According to HSE, S on O's site next to interstitial Na in alpha-quartz SiO2 in P3221 (remark: S_O–Na_i(+3) may not be converged; the host may rearrange around S_O–Na_i(+3); shallow levels aren't counted) has a highest stable charge of 3 e.
At the r2SCAN+rVV10 level, the (100) facet of BiNSr2Zn in P2_1/m, no. 11 (outermost layer N, subsurface 2 Sr, from the bulk band edges) shows a surface electron affinity of 1.58 eV.
At the GGA-PBEsol level, YPt3P in I4mm shows a density of states within about 0.2 eV of the Fermi level of 0.364 states/eV per atom, a shear modulus (Hill average) of 70.29 GPa, a Young's modulus (Hill average) of 187.9 GPa, an elastic constant C11 of 249.3 GPa, an elastic constant C12 of 167.3 GPa and an elastic constant C13 of 141.8 GPa.
At the r2SCAN+rVV10 shifted to the HSE06 gap level, C16H18BrNO4 in P2_1, no. 4 shows an onset of direct absorption at 1 per μm of 3.37 eV, a calculated onset above band gap of 0.03 eV, an onset of direct absorption at 10 per μm of 4.00 eV, a direct absorption at 589 nm of 0.00 per μm and an efficiency of an ideal solar cell 0.5 μm thick by direct absorption of 1.7 %.
According to r²SCAN, CaLaY2Fe in P4/mmm has an electrons per atom (filled shells, Fe 3d) of 7.0 and a band centre from the Fermi level (filled shells, Fe 3d) of -1.66 eV.
At the r²SCAN level, Y incorporated on the Zr sublattice next to F in an interstitial position in monoclinic O2Zr in P2_1/c, no. 14 (remark: Y_Zr–F_i can rearrange into a lower defect; F_i can rearrange into a lower defect) shows a binding energy (positive if they attract) (Y_Zr(-1) + F_i(-1) → Y_Zr–F_i(-2)) of 0.22 eV.
At the r²SCAN level, La6Ag3Al in P21/m shows a states at the Fermi level of 0.93 per eV per atom.
At the r2SCAN+rVV10 level, HRbSe3Si in C2/m, no. 12 shows an electron mass (at 8° from a) of 0.32 m_e, an electron mass (along b) of 0.49 m_e and an electron mass (at 8° from the normal to the ab plane) of 1.9 m_e.
According to r²SCAN, Y2NpN4 in Pbam has an energy above hull of 0.0 meV/atom, a cohesive energy of 6.27 eV/atom, a density of 7.97 g/cm³ and a formation energy with spin-orbit coupling of -1.768 eV/atom.
According to r2SCAN with HSE06 band edges, a Mg vacancy in AgMgO4V in Pnma, no. 62 (remark: further charges may be stable) has a transition level above valence band (-1/-2) of 1.09 eV and a transition level below conduction band (-1/-2) of 2.73 eV.
According to HSE06 + SOC, free carriers (electrons) in rock-salt BaTe in Fm-3m, no. 225 has a Seebeck coefficient at 300 K (doping 1e+18 per cm³) of -484 μV/K, a Seebeck coefficient at 300 K (doping 1e+19 per cm³) of -289 μV/K, a Seebeck coefficient at 300 K (doping 1e+20 per cm³) of -117 μV/K and a Seebeck coefficient at 300 K (doping 1e+21 per cm³) of -29 μV/K.
According to optB86b-vdW, B6Ba in Pm-3m, no. 221 has an isotropic shear modulus of 133 GPa, an isotropic Young's modulus of 307 GPa, an isotropic Poisson's ratio of 0.156, an elastic constant C11 of 391 GPa, an elastic constant C12 of 27.5 GPa and an elastic constant C13 of 27.5 GPa. In the lab, it shows a Young's modulus of 385.4 GPa (293 K).
According to r2SCAN+rVV10, a CrSb(10-10) [P6_3/mmc]/KN3(112) [I4/mcm] stack has a shortest distance across of 2.09 Å and an interface dipole of 2.50 eV.
According to r2SCAN+rVV10, non-crystalline Si–La–Al–O–N (20.9 at.% Si, 14.1 at.% La, 5.2 at.% Al, 37.7 at.% O and 22.1 at.% N) (remark: a learned potential made the glass; this method failed its lab check; its conductivities tend to be low) has a Allen-Feldman thermal conductivity (100 K) of 0.346 W/(m K), a Allen-Feldman thermal conductivity (150 K) of 0.483 W/(m K), a Allen-Feldman thermal conductivity (200 K) of 0.583 W/(m K), a Allen-Feldman thermal conductivity (250 K) of 0.657 W/(m K), a Allen-Feldman thermal conductivity (400 K) of 0.783 W/(m K) and a Allen-Feldman thermal conductivity (500 K) of 0.826 W/(m K).
At the HSE level, Bi3O15PaTh4 in R3m, no. 160 shows a calculated band gap of 3.45 eV.
At the HSE level, RhRuTiZn in F-43m, no. 216 shows a density of states within about 0.2 eV of the Fermi level of 0.492 states/eV per atom and a mean Fermi velocity of 5.518 10⁵ m/s.
According to PBE0, Si incorporated on the Cu sublattice in Bi2CuO4 in P4/ncc, no. 130 (1 in 4) (remark: not the ground state) has a calculated gap between filled and empty levels of 2.040 eV, a net spin moment of the cell of 1 μB and a largest spin moment on one atom of 0.721 μB.
At the r²SCAN level, Au7Ba2Pd in P-4m2, no. 115 shows a states at Fermi level with spin-orbit coupling of 0.20 per eV per atom.
According to r²SCAN, S4Ta3 in P6_3/m, no. 176 has a reflectance (450 nm) of 41 %, a reflectance (550 nm) of 40 %, a reflectance (633 nm) of 43 % and a reflectance (650 nm) of 44 %.
According to r²SCAN, Cu2IrO4 in P2/m, no. 10 has a formation energy of -0.75 eV/atom.
At the GGA-PBEsol level, Br3CsCu in I4/mmm, no. 139 shows a volume of 29.2 Å³/atom. In the lab, Br3CsCu (C2221) shows a volume of 30.98 Å³/atom (diffraction).
According to r2SCAN+rVV10, Ca2SrTe3 in Immm, no. 71 (at 600 K) has a frequency below which heat is carried in 100 nm grains (50%) of 60 cm-1 and a frequency below which heat is carried in 100 nm grains (90%) of 99 cm-1.
According to revPBE, A-La2O3 has a bulk modulus of 107 GPa. Measurements on it find a bulk modulus of 113 GPa (A-type hexagonal).
According to HSE, Sr2Cu3O4Br2 in I4/mmm has an electronic permittivity of 3.76, a refractive index of 1.94, a birefringence of 0.231, a reflectance below the gap of 0.102 and an electronic polarisability of 23.1 Å³ per formula unit.
According to r²SCAN, AgPd5Sc3 in P6_3/mcm, no. 193 has a mean Bader basin volume (Sc) of 10.3 Å³, a mean Bader basin volume (Pd) of 20.6 Å³ and a mean Bader basin volume (Ag) of 18.4 Å³.
At the r2SCAN shifted to the HSE06 gap level, O8PuTlV2 in C2/m, no. 12 shows a calculated onset above band gap of 0.20 eV, an onset of direct absorption at 10 per μm of 3.85 eV, a direct absorption at 589 nm of 0.00 per μm and an efficiency of an ideal solar cell 0.5 μm thick by direct absorption of 6.9 %.
At the PET-OMAD-S (machine-learned potential) level, Ti3MoN4 in P-6m2 shows a volume of 9.5 Å³/atom.
At the r²SCAN level, Ag3F2Se in Immm, no. 71 shows a bulk modulus of 71 GPa.
According to HSE, B4Nb2Sc in Immm, no. 71 has a lowest optical phonon at the zone centre (negative if imaginary) of 191.9 cm⁻¹.
At the r2SCAN with HSE06 band edges level, Mg on Nd's site in NdEr3S6 in P21/m (in the growth that favours it most) shows a formation energy with Fermi level in mid gap of 1.12 eV.
According to GGA-PBEsol, CdHgTe4Tl4 in P2/m, no. 10 has a volume of 33.6 Å³/atom.
According to HSEsol, Ga2Se2SrTe2 in Cccm, no. 66 has a volume of 29.4 Å³/atom.